Computed values

## HfWVC3 (hafnium tungsten vanadium carbide) (space group #156)
PET-OMAD-S (machine-learned potential) results
lowest zone-center optical phonon frequency (negative if imaginary): 101.1 cm⁻¹

## Th3Si2 (thorium silicide) (space group #127)
r2SCAN results
computed energy gap: 0.0 eV

## ZnSO2 (space group P-1)
PET-MAD, quasi-harmonic to first order (on a structure that the potential relaxed and DFT didn't) results
mean linear thermal expansivity at 300 K calculated with a machine-learned force field (MLFF): 6.6 10⁻⁶/K
average coefficient of linear thermal expansion between 300 and 1000 K from a machine-learned interatomic potential: 7.9 10⁻⁶/K
Grüneisen γ (300 K, ML potential): 0.38

## MgBe2As2 (magnesium beryllium arsenide) (space group #164)
diffusion Monte Carlo on cohesion (with LDA's fixed nodes) results
cohesive energy E_coh from diffusion quantum Monte Carlo: 3.22 eV atom⁻¹

## TaOCl3 (space group #71)
r2SCAN results
ε∞: 3.71

## Ta2VB6 (tantalum vanadium boride) (space group #166)
r2SCAN results
atomic volume: 9 Å³/atom

## Ti-Ta-Al compound TiTaAl2 (space group #123)
PBEsol results
density of states N(E) averaged over approximately EF ± 0.2 eV: 0.675 states/eV per atom
Hill-averaged shear modulus GH: 70.49 GPa
Hill Young's modulus EH: 181.5 GPa
elastic stiffness c11: 288.0 GPa
elastic stiffness c12: 52.53 GPa
elastic stiffness c13: 98.19 GPa

## zinc-blende BeSe (space group F-43m), at 5 GPa
r2SCAN results
remark: without LO-TO splitting
highest optical phonon frequency at Γ: 533 cm⁻¹
measured: BeSe (F-43m): highest zone-centre phonon 501 cm⁻¹ (film, Raman scattering)

## Cs3CuO3 (cesium copper oxide) (space group #176)
r2SCAN+rVV10 results
atomic volume: 25 Å³/atom

## RhHg2 (space group P4/mmm)
phonons alone in PBEsol, at 300 K results
electronic mean free path ℓ at T = 300 K: 30.8 nm

## Nowotny–Juza LiMgAs
r2SCAN results
mass per unit volume: 3.01 g cm⁻³
cohesive energy (E_coh): 2.95 eV atom⁻¹

## zinc-blende AlP (space group F-43m), +1.2% biaxial strain in the (110) plane
PBE results
mass per unit volume: 2.261 g cm⁻³
average nearest-neighbor distance: 2.393 Å
minimum first-shell distance around Al: 2.393 Å
longest center-to-vertex distance in the Al coordination polyhedron: 2.407 Å
strain along the (110) plane normal: -0.698 %
measured: unstrained AlP (cubic, F-43m): density 2.4 g/cm³ (300 K)

## Ba6CdSn3Nb2O18 (space group #107)
HSE06 with spin-orbit coupling where it matters, averaged at 300 K results
average hole effective mass (HSE06): 0.72 m₀

## CrSi2O6 (space group #5)
r2SCAN+U results
mass per unit volume: 2.86 g cm⁻³
energy relative to the most stable decomposition products: 115 meV per atom

## RuNbCN (space group #160)
r2SCAN results
atomic volume: 11 Å³/atom

## NaLiTaNbO6 (space group #146)
PBE results
static dielectric constant ε0: 19

## Ir2RhAg (space group P3m1)
r2SCAN results
⟨ρλ⟩ (orientational average): 6.008 10⁻¹⁶ Ω m²
product of resistivity and electron mean free path in the ab plane: 5.264 10⁻¹⁶ Ω m²
ρ × λ parallel to the c axis: 8.377 10⁻¹⁶ Ω m²
ν (Hill average): 0.318
longitudinal wave velocity of the polycrystalline aggregate: 4.780 km s⁻¹
vt (polycrystal): 2.471 km s⁻¹

## Th-Rh-Au-Pb compound Th2RhAuPb2 (space group #186)
r2SCAN results
mass per unit volume: 12.22 g cm⁻³
cohesive energy (E_coh): 5.10 eV atom⁻¹
N(EF): 0.02 per eV per atom

## CdSc2S4 (space group Fd-3m)
r2SCAN+rVV10 results
formation energy from the elements: -1.8 eV atom⁻¹

## GaGeTe (gallium germanium telluride) (space group #166)
HSE06 results
computed energy gap: 0.5 eV

## Ru4GeSi3 (space group R3)
LDA results
computed energy gap: 0.2 eV

## wurtzite aluminium antimonide (space group #186)
PBE results
remark: doubtful
static dielectric constant ε0: 13
measured: AlSb (zincblende, F-43m): static permittivity 11

## InAl2AsSb2 (space group #119)
PET-OMAD-S+D3(BJ) (machine-learned potential) results
remark: without LO-TO splitting
highest optical phonon frequency at Γ: 341 cm⁻¹

## Ra2BiTaO6 (radium bismuth tantalum oxide) (space group #148)
HSE06 results
magnetic moment: 0.0 μ_B/atom

## GaInP2 (gallium indium phosphide) (space group #156)
GFN1-xTB (tight binding) results
atomic volume: 24 Å³/atom

## Zr-Pt-Ga compound Zr2PtGa2 (space group #127)
r2SCAN results
magnetic moment: 0.0 μ_B/atom

## Li-Ca-Au compound LiCaAu (space group #62)
r2SCAN results
magnetic moment: 0.0 μ_B/atom

## Sr2MnRuO6 (strontium manganese ruthenium oxide) (space group #139)
r2SCAN results
mass per unit volume: 5.94 g cm⁻³
energy relative to the most stable decomposition products: 25 meV per atom
cohesive energy (E_coh): 5.33 eV atom⁻¹
N(EF): 0.07 per eV per atom

## Sc-V compound Sc2V (space group #187), (11-20) surface plane, film thickness 11.7 Å
PBEsol results
average nearest-neighbor distance: 2.768 Å
film thickness measured between the outermost atomic centers: 9.549 Å
separation of the closest pair of atoms: 2.625 Å

## La3InO6 (space group Cmc21)
r2SCAN results
hydrostatic charge constant (dh): 0.5 pC/N
minimum principal piezoelectric strain coefficient for a field along the polar axis: -1.0 pC/N
largest shear piezoelectric strain constant: 9.8 pC/N
max. thickness-shear k²: 2.3 %

## Ag2SnF6 (space group P-31m)
HSE06 results
computed direct band gap: 3.43 eV

## ZnW2O5Cl4 (space group #119)
HSE06 results
computed direct band gap: 1.45 eV